## L12 PdCu3 in Pm-3m, +0.75% uniaxial strain along [110]
r2SCAN meta-GGA results
crystal density: 9.897 g/cm³
average nearest-neighbor distance: 2.599 Å
shortest Pd nearest-neighbour distance: 2.599 Å
largest Pd–ligand distance in the first coordination shell: 2.620 Å
⟨ε⊥⟩: -0.250 %

## monoclinic Rh4Ge3P in Pm
r2SCAN meta-GGA results
44 component of the elastic stiffness tensor in Voigt notation: 91.5 GPa
55 component of the elastic stiffness tensor in Voigt notation: 94.7 GPa
66 component of the elastic stiffness tensor in Voigt notation: 84.0 GPa
15 component of the elastic stiffness tensor in Voigt notation: 10.7 GPa
25 component of the elastic stiffness tensor in Voigt notation: 3.1 GPa
35 component of the elastic stiffness tensor in Voigt notation: 2.2 GPa

## monoclinic lutetium orthosilicate in P2_1/c, Mg substitutional on Lu, site 4e at 0.03 0.12 0.23
r²SCAN with HSE06 band edges results
remark: further charges may be stable
no. of unpaired electrons for defect charge 0: 1
no. of unpaired electrons for defect charge -1: 0.00

## GeSb4Te6S in P-3m1
r²SCAN+rVV10 shifted to the HSE06 gap results
computed energy difference ΔE (absorption onset minus band gap): 0.13 eV
E_onset (direct absorption, α = 10/μm): 1.03 eV
α_dir(589 nm): 120 per μm
η_max of an ideal 0.5 μm thick solar cell (direct transitions only): 12.7 %

## monoclinic Zr2NiNaF11 in C2/m
r²SCAN+U results
principal EFG component Vzz at the Na site: 1.87 ×10²¹ V/m²
EFG asymmetry parameter η at the Na site: 0.07
magnitude of the Na quadrupole coupling constant: 4.69 MHz
Na NQR frequency ν_NQR (highest line): 2.35 MHz
principal EFG component Vzz at the Ni site: -0.93 ×10²¹ V/m²
EFG asymmetry parameter η at the Ni site: 0.19

## monoclinic BiSrSe3 in C2/m
r²SCAN+rVV10 results
magnitude of the Bi quadrupole coupling constant: 308 MHz
Bi NQR frequency ν_NQR (highest line): 51.1 MHz

## IrCdTlH6 in P312, 193Ir Mössbauer spectrum
r2SCAN meta-GGA results
δIS (Ir, rel. to Ir metal): 0.21 mm/s

## trigonal ScGdRb2O4 in P-31m
r²SCAN+U, at the ground state's structure results
Ce(III) 5d level depth below EC (est.): 0.41 eV

## trigonal Zn2Pd3Hf in P-3m1
r2SCAN meta-GGA results
Hf-5d N(EF) per eV per Hf atom: 0.94
Pd-4d N(EF) per eV per Pd atom: 0.23
Zn-3d N(EF) per eV per Zn atom: 0.007

## monoclinic FeCuLa2O6 in C2/m
r²SCAN+U results
per-atom electron population of the occupied La(5d) states: 1.1
centre of gravity of the occupied La 5d states with respect to the top of the valence band: -3.29 eV
per-atom electron population of the occupied La(4f) states: 0.2
centre of gravity of the occupied La 4f states with respect to the top of the valence band: -2.45 eV
per-atom electron population of the occupied Cu(3d) states: 9.0
centre of gravity of the occupied Cu 3d states with respect to the top of the valence band: -4.73 eV

## rhombohedral Na3F2 in R-3m
r2SCAN meta-GGA results
crystal density: 2.18 g/cm³
energy relative to the most stable decomposition products: 69 meV atom⁻¹
cohesive energy: 3.29 eV atom⁻¹
density of states at the Fermi level: 0.08 per eV per atom

## Pnma ThS2(100) on P-4m2 InGaSb2(100) [zincblende (110)]
r²SCAN+rVV10 results
work of interfacial separation: 0.41 J/m^2
closest atomic contact across the interface: 2.38 Å

## monoclinic magnesium dimolybdate in P2_1/c, free holes
HSE06 with spin–orbit coupling results
remark: The holes are so heavy that they may hop rather than move in bands, which the calculation assumes
thermoelectric power at 900 K and a carrier density of 1e+18 cm⁻³: 863 μV/K
thermoelectric power at 900 K and a carrier density of 1e+19 cm⁻³: 665 μV/K
thermoelectric power at 900 K and a carrier density of 1e+20 cm⁻³: 466 μV/K
thermoelectric power at 900 K and a carrier density of 1e+21 cm⁻³: 268 μV/K

## monoclinic AuRb4ICl2 in P2/m
DFT (PBEsol) results
static k value: 5.9

## triclinic TlPCl3 in P-1
r²SCAN+rVV10 results
density-of-states mass md* for holes: 1.5 mₑ
valence band effective density of states Nv at 300 K: 4.5e+19 per cm³
splitting of the top two valence bands: 0.36 eV

## beta-Gd2B4O9 (010) surface, O-terminated, with Gd beneath, from the bulk band edges
HSE06 hybrid DFT results
E_vac − E_CBM: -0.24 eV

## NdAg2Si2 in I4/mmm
r2SCAN meta-GGA results
11 component of the elastic stiffness tensor in Voigt notation: 173 GPa
12 component of the elastic stiffness tensor in Voigt notation: 55.9 GPa
13 component of the elastic stiffness tensor in Voigt notation: 72.8 GPa
33 component of the elastic stiffness tensor in Voigt notation: 174 GPa
44 component of the elastic stiffness tensor in Voigt notation: 75.9 GPa
66 component of the elastic stiffness tensor in Voigt notation: 54.3 GPa

## hexagonal In3Y5La in P6_3/mcm
r2SCAN meta-GGA results
ρλ figure of merit along the worst transport axis: 46.1 ×10⁻¹⁶ Ω m²
spin polarisation of the current: 6 %

## TaNi2(112) on top of HgCdTe2(001) [zincblende (100)]
r²SCAN+rVV10 results
closest atomic contact across the interface: 2.55 Å
interface dipole: -0.31 eV

## amorphous SiO2/largely crystalline HfO2 with a layer of Dy oxide at 10.9×10¹⁴ cations/cm²
r2SCAN meta-GGA results
remark: a learned potential made the glass; this method failed its lab check
ΔVth: -0.648 V
thickness gain: 3.798 Å
formation energy E_f per cation (crystalline oxide reference): 0.009 eV

## orthorhombic Au2Cs3F in Cmcm
r²SCAN shifted to the HSE06 gap results
index of refraction for a-polarized light (589 nm): 2.22
index of refraction for b-polarized light (589 nm): 2.20
real part of the refractive index for E ∥ c at 589 nm: 2.28

## 2H-WS2 in P63/mmc, sheet, 3 layers
rev-vdW-DF2 results
energy of cleavage: 0.39 J/m^2

## cubic lead hafnium oxide in Pm-3m
r2SCAN meta-GGA results
computed electronic band gap: 2.91 eV
experiment: PbHfO3 (perovskite, Pbam): band gap = 3.4 eV (optical measurement)

## CdZn4Se4S in Imm2, F on Se's site, site 4d at 0 0.3 0.27, in the growth that favours it most
r²SCAN with HSE06 band edges results
formation energy at the VBM for charge state +1: -0.15 eV
formation energy at the VBM for charge state -1: 3.90 eV